Calculated properties

With r2SCAN shifted to the HSE06 gap, we obtain for Ba1 O8 Se2 Sr1 (R-3) a refractive index at long wavelengths of 1.71, an electronic permittivity of 2.91, a refractive index at 589 nm of 1.72, a birefringence at long wavelengths of 0.011, a birefringence at 589 nm of 0.012 and a Abbe number of 57. With DFT (r2SCAN), we obtain for Co1 Cr3 Mg2 S8 (R-3m) (at 600 K) a lattice thermal conductivity of 9.2 W/(m K), an isotopically pure lattice thermal conductivity of 9.3 W/(m K), a lattice thermal conductivity in 100 nm grains of 5.4 W/(m K), a lattice thermal diffusivity of 4.2 mm²/s, an isochoric heat capacity of 2.18 MJ/(m³ K) and a heat capacity weighted anharmonic linewidth percent of frequency of 1.1. With r2SCAN+rVV10, we obtain for Rb2PaCl6 (P-3m1) a band centre from the valence band top (filled shells, Cl 3p) of -4.16 eV. As measured, SnSe2 (P-3m1) has a volume of 25.73 Å³/atom (diffraction). Calculations on 1T-SnSe2 (P-3m1) with optB88-vdW yield a volume of 27 Å³ per atom. With DFT (r2SCAN), we obtain for a (101) slab of La1 Ni2 Sn2 (I4/mmm) (a half layer of La termination above Ni) an outer atoms move out from slab middle (La) of -0.37 Å. With r2SCAN+U, we obtain for F6 Ni1 V1 (P-1) an elastic constant (C45) of -0.6 GPa, an elastic constant (C46) of -6.1 GPa and an elastic constant (C56) of 24.3 GPa. Calculations on ordered Hf0.5Ti0.5O2 (I-4m2) with DFT (r2SCAN) yield a powder d of 8.12 pm/V, a largest d with pump and harmonic polarised alike of 11.1 pm/V and a Miller ratio of 0.133 pm/V. Calculations on Al2 La1 O6 Y1 (P-3m1) with DFT-PBEsol yield a hole mass (harmonic mean over directions) of 1.673 m_e and a median energy of the optical transitions of 9.578 eV. Calculations on a (100) slab of Ge2 La1 Mn1 Ti1 (I-4m2) (4.1 Å film) with PBEsol+DMFT yield a largest lasting moment of a d shell in the paramagnet of 2.220 μB and a largest instantaneous moment of a d shell of 2.818 μB. Calculations on O9 Sr3 Ta2 V1 (P-3m1) with r2SCAN+U (remark: has imaginary modes) yield a most imaginary phonon frequency of -124 cm-1, a highest phonon frequency of 854 cm-1 and a highest longitudinal phonon frequency at gamma of 853 cm-1. With DFT (r2SCAN), we obtain for Al1 N4 Sc2 Y1 (Cm) a mean electron effective mass of 0.35 electron masses. Calculations on Ga1 Hf1 Pd2 (Fm-3m) with MACE-MPA-0 (a learned potential that was trained on PBE), at its own relaxed structure and not DFT's yield a volume of 17 Å³ per atom. Calculations on Al1 Ga2 Sr1 Zn1 (I-4m2) with DFT (r2SCAN) yield a resistivity times mean free path along worst axis of 36.3 ×10⁻¹⁶ Ω m². With Boltzmann equation in r2SCAN, we obtain for As2 In2 Sr1 (P63/mmc) (remark: without scattering by electrons) a ratio of the best direction's lattice thermal conductivity to the worst's at 300 K by the Boltzmann equation in r2SCAN of 1.37, a lattice thermal conductivity in its worst direction at 300 K by the Boltzmann equation in r2SCAN of 4.06 W/(m K) and a mean lattice thermal conductivity in r2SCAN at 300 K of 5 W/(m K). With r2SCAN+U, we obtain for Ce1 Na2 O4 V1 (P2/m) a Neel temperature of 40 K, a mean field temperature of 68 K, a Curie Weiss temperature of 48 K, a magnon bandwidth of 22 meV, a fastest magnon speed of 3.5 km/s and a slowest magnon speed of 0.19 km/s. With r2SCAN with HSE06 band edges, we obtain for Se vacancy in Cu2Ga2SeS3 (C2) (in the growth that favours it most) a formation energy with Fermi level in mid gap of 1.78 eV.